{"formula": "TiVZn6", "sg": "P4/mmm, No. 123", "xc": "PET-MAD-S 1.6 (machine-learned potential)", "lowest optical phonon at the zone centre (negative if imaginary) [cm⁻¹]": 111.8}
{"formula": "BeF2 (beryllium fluoride)", "sg": "Fm-3m, No. 225", "xc": "DFT (PBEsol)", "lowest optical phonon at the zone centre (negative if imaginary) [cm⁻¹]": -324.4}
{"formula": "perovskite cesium cadmium fluoride", "case": "under biaxial strain of -1% in the (001) plane", "xc": "DFT (PBEsol)", "lowest optical phonon at the zone centre (negative if imaginary) [cm⁻¹]": 78.23}
{"formula": "ZnIn2", "sg": "Fm-3m", "xc": "DFT (PBEsol)", "lowest optical phonon at the zone centre (negative if imaginary) [cm⁻¹]": 102.8, "electrons' mean free path at 300 K [nm]": 11.41}
{"formula": "chalcopyrite zinc germanium arsenide", "sg": "I-42d, No. 122", "case": "ε_[001] = -2%, uniaxial", "xc": "CHGNet 0.3.0 (machine-learned potential)", "lowest optical phonon at the zone centre (negative if imaginary) [cm⁻¹]": -32.17}
{"formula": "NiAl2", "sg": "P-3m1", "xc": "DFT (PBE)", "lowest optical phonon at the zone centre (negative if imaginary) [cm⁻¹]": 166.7}
{"formula": "RhSe2 (rhodium diselenide)", "sg": "P4_2/mnm, No. 136", "xc": "PET-OMAD-S (machine-learned potential)", "lowest optical phonon at the zone centre (negative if imaginary) [cm⁻¹]": -117.0}
{"formula": "TiN (titanium mononitride)", "case": "ε_[110] = -2.4%, uniaxial", "xc": "DFT (PBE)", "lowest optical phonon at the zone centre (negative if imaginary) [cm⁻¹]": 495.9}
{"formula": "TaNbSi2", "sg": "Fm-3m, No. 225", "xc": "DFT (PBEsol)", "lowest optical phonon at the zone centre (negative if imaginary) [cm⁻¹]": 96.98}
{"formula": "HfZrCAs", "sg": "P3m1, No. 156", "xc": "DFT (PBEsol)", "lowest optical phonon at the zone centre (negative if imaginary) [cm⁻¹]": 146.9}
{"formula": "TaWMoRu", "sg": "F-43m, No. 216", "xc": "MACE-MPA-0 (machine-learned potential)", "lowest optical phonon at the zone centre (negative if imaginary) [cm⁻¹]": 125.2}
{"formula": "SrBi2O6", "sg": "P-31m, No. 162", "case": "in the unit cell of SrSb2O6", "xc": "DFT (PBEsol)", "lowest optical phonon at the zone centre (negative if imaginary) [cm⁻¹]": 69.75}
{"formula": "WMoCuAl5", "sg": "P4/mmm, No. 123", "xc": "r2SCAN meta-GGA", "lowest optical phonon at the zone centre (negative if imaginary) [cm⁻¹]": 100.2}
{"formula": "wurtzite CdS", "sg": "P63mc", "case": "+1.5% biaxial strain in the (0001) plane", "observed": "unstrained CdS (P63mc): thermal conductivity = 0.2 W/(cm K) (300 K), thermal conductivity = 20 W/(m K) (along c, 300 K); unstrained CdS (greenockite, P63mc): thermal conductivity = 14 W/(m K) (in the basal plane)", "xc": "DFT (PBEsol)", "lowest optical phonon at the zone centre (negative if imaginary) [cm⁻¹]": 44.54, "mean lattice thermal conductivity at 300 K [W/(m K)]": 14.58, "lattice thermal conductivity across the c axis at 300 K [W/(m K)]": 14.70, "lattice thermal conductivity along the c axis at 300 K [W/(m K)]": 14.32, "mean lattice thermal conductivity at 300 K with a single isotope of each element [W/(m K)]": 15.30}
{"formula": "Heusler LiPd2Ge", "sg": "Fm-3m", "case": "-3% uniaxial strain along [001], other dimensions held", "xc": "PET-MAD-S 1.6 (machine-learned potential)", "lowest optical phonon at the zone centre (negative if imaginary) [cm⁻¹]": 123.9}
{"formula": "Au2InSn", "sg": "P-6m2", "xc": "r2SCAN meta-GGA", "lowest optical phonon at the zone centre (negative if imaginary) [cm⁻¹]": 52.77, "resistivity from phonons at 300 K (in the basal plane) [μΩ cm]": 10.56, "resistivity from phonons at 300 K (along c) [μΩ cm]": 17.67, "electron-phonon coupling constant λ": 0.481, "electrons' mean free path at 300 K [nm]": 10.66}
{"formula": "GaAs (gallium(III) arsenide)", "case": "ε_[110] = -2.4%, uniaxial", "observed": "unstrained GaAs (F-43m): thermal conductivity = 0.46 W/(cm K), or 46 W/(m K) (high resistivity)", "xc": "DFT (PBEsol)", "lowest optical phonon at the zone centre (negative if imaginary) [cm⁻¹]": 268.5, "mean lattice thermal conductivity at 300 K [W/(m K)]": 36.96, "mean lattice thermal conductivity at 300 K with a single isotope of each element [W/(m K)]": 37.79}
{"formula": "Ga2AsBi", "sg": "P3m1, No. 156", "xc": "PET-OMat-S (machine-learned potential)", "lowest optical phonon at the zone centre (negative if imaginary) [cm⁻¹]": 31.79}
{"formula": "tetragonal diplatinum silicide", "case": "under biaxial strain of +3% in the (001) plane", "xc": "revPBE", "lowest optical phonon at the zone centre (negative if imaginary) [cm⁻¹]": 147.7}
{"formula": "CdCl2 (cadmium(II) chloride)", "sg": "R-3m, No. 166", "case": "under biaxial strain of +2.4% in the (0001) plane", "xc": "PBE+D3(BJ)", "lowest optical phonon at the zone centre (negative if imaginary) [cm⁻¹]": 125.8, "mean lattice thermal conductivity at 300 K [W/(m K)]": 1.733, "lattice thermal conductivity across the c axis at 300 K [W/(m K)]": 2.235, "lattice thermal conductivity along the c axis at 300 K [W/(m K)]": 0.730, "mean lattice thermal conductivity at 300 K with a single isotope of each element [W/(m K)]": 1.741}
{"formula": "TiRuAl", "sg": "I4mm", "xc": "DFT (PBEsol)", "lowest optical phonon at the zone centre (negative if imaginary) [cm⁻¹]": 192.1}
{"formula": "Zr2VCN2", "sg": "P-3m1, No. 164", "xc": "SevenNet-0 (machine-learned potential)", "lowest optical phonon at the zone centre (negative if imaginary) [cm⁻¹]": 60.85}
{"formula": "SiGe", "sg": "R-3m, No. 166", "xc": "DFT (PBEsol)", "lowest optical phonon at the zone centre (negative if imaginary) [cm⁻¹]": 72.58}
{"formula": "LuTaO4 (lutetium tantalate)", "sg": "P-4m2, No. 115", "observed": "LuTaO4 (M'-type fergusonite, P2/a, P2/c): electronic permittivity = 4.18 (ceramic, 300 K, infrared reflectivity fit)", "xc": "DFT (PBEsol)", "lowest optical phonon at the zone centre (negative if imaginary) [cm⁻¹]": -144.8, "mean electronic relative permittivity": 5.832, "long-wavelength refractive index (mean over directions)": 2.415, "birefringence (extraordinary less ordinary index)": -0.279}